{"compound": "Sc₄PtIn₃", "space_group": "No. 123", "method": "MACE-MPA-0 (machine-learned potential)", "bulk modulus K [GPa]": 67}
{"compound": "Ni₂GeSb", "space_group": "No. 187", "method": "r2SCAN", "bulk modulus K [GPa]": 139}
{"compound": "Ca₃Pd₆Sn₂Pb", "space_group": "No. 12", "method": "r2SCAN", "bulk modulus K [GPa]": 49}
{"compound": "AuSi", "space_group": "No. 194", "method": "r2SCAN", "bulk modulus K [GPa]": 115}
{"compound": "La₂AlSi", "space_group": "No. 38", "method": "PBEsol", "bulk modulus K [GPa]": 57}
{"compound": "Ti3Ru4Ga", "space_group": "R-3m", "method": "r2SCAN", "bulk modulus K [GPa]": 231}
{"compound": "Na₃SmBr₆", "space_group": "No. 148", "method": "r2SCAN+rVV10", "bulk modulus K [GPa]": 19}
{"compound": "CaInPd₂", "space_group": "No. 123", "method": "r2SCAN", "bulk modulus K [GPa]": 93}
{"compound": "Ca4Ir7Ge6", "space_group": "Im-3m", "method": "r2SCAN", "bulk modulus K [GPa]": 140}
{"compound": "delafossite CuCrO₂", "method": "LDA, Reuss's bound, as under hydrostatic pressure", "bulk modulus K [GPa]": 116, "measured": "bulk modulus = 156 GPa (3-layer polytype, powder, synchrotron XRD in diamond anvil cell)"}
{"compound": "Zn₂FeV₃O₈", "space_group": "No. 166", "method": "r2SCAN+U", "bulk modulus K [GPa]": 187}
{"compound": "zincblende CuBr", "method": "HSE06+D3", "bulk modulus K [GPa]": 50, "measured": "bulk modulus = 39 GPa (zincblende)"}
{"compound": "Y2ScRh4Ge3", "space_group": "P-4m2", "method": "r2SCAN", "bulk modulus K [GPa]": 141}
{"compound": "Fe₄Pd₄Ni", "space_group": "No. 139", "method": "MACE-MPA-0 (machine-learned potential)", "bulk modulus K [GPa]": 161}
{"compound": "Er2InTe", "space_group": "Cmcm", "method": "r2SCAN", "bulk modulus K [GPa]": 67}
{"compound": "Y₁₀C₃Sb₄", "space_group": "No. 139", "method": "r2SCAN", "bulk modulus K [GPa]": 79}
{"compound": "AgCuHgGeTe₄", "space_group": "No. 82", "method": "r2SCAN", "bulk modulus K [GPa]": 47}
{"compound": "Y₄C₂TeSe", "space_group": "No. 187", "method": "r2SCAN", "bulk modulus K [GPa]": 97}
{"compound": "Ca3V17O20", "space_group": "R-3m", "method": "r2SCAN+U", "bulk modulus K [GPa]": 173}
{"compound": "MnCoNiSi", "space_group": "No. 216", "method": "r2SCAN", "bulk modulus K [GPa]": 193}
{"compound": "NdRu3B2", "space_group": "P6/mmm", "method": "r2SCAN", "bulk modulus K [GPa]": 229}
{"compound": "RbNbO₃", "space_group": "No. 99", "method": "r2SCAN", "bulk modulus K [GPa]": 62}
{"compound": "LiCrP₂O₇", "space_group": "No. 4", "method": "r2SCAN+U", "bulk modulus K [GPa]": 77}
{"compound": "Ti₂CoPt", "space_group": "No. 10", "method": "r2SCAN", "bulk modulus K [GPa]": 170}
{"compound": "BaBi₂Al₂O₇", "space_group": "No. 155", "method": "r2SCAN", "bulk modulus K [GPa]": 57}
{"compound": "Ba₂VSe₃F₂", "space_group": "No. 62", "method": "r2SCAN", "bulk modulus K [GPa]": 41}
{"compound": "C₄H₆CdO₆", "space_group": "No. 2", "method": "r2SCAN+rVV10", "bulk modulus K [GPa]": 32}
{"compound": "NaCl·2H2O", "space_group": "P21/c", "method": "r2SCAN+rVV10", "bulk modulus K [GPa]": 23}
{"compound": "C₁₀H₆Cl₂N₂S₂", "space_group": "No. 2", "method": "r2SCAN+rVV10", "bulk modulus K [GPa]": 14}
{"compound": "LiZrRhSi", "space_group": "No. 216", "method": "WC", "bulk modulus K [GPa]": 154}
{"compound": "NiRh₂Sn₄", "space_group": "No. 166", "method": "r2SCAN", "bulk modulus K [GPa]": 122}
{"compound": "WCrRhIr", "space_group": "No. 47", "method": "r2SCAN", "bulk modulus K [GPa]": 284}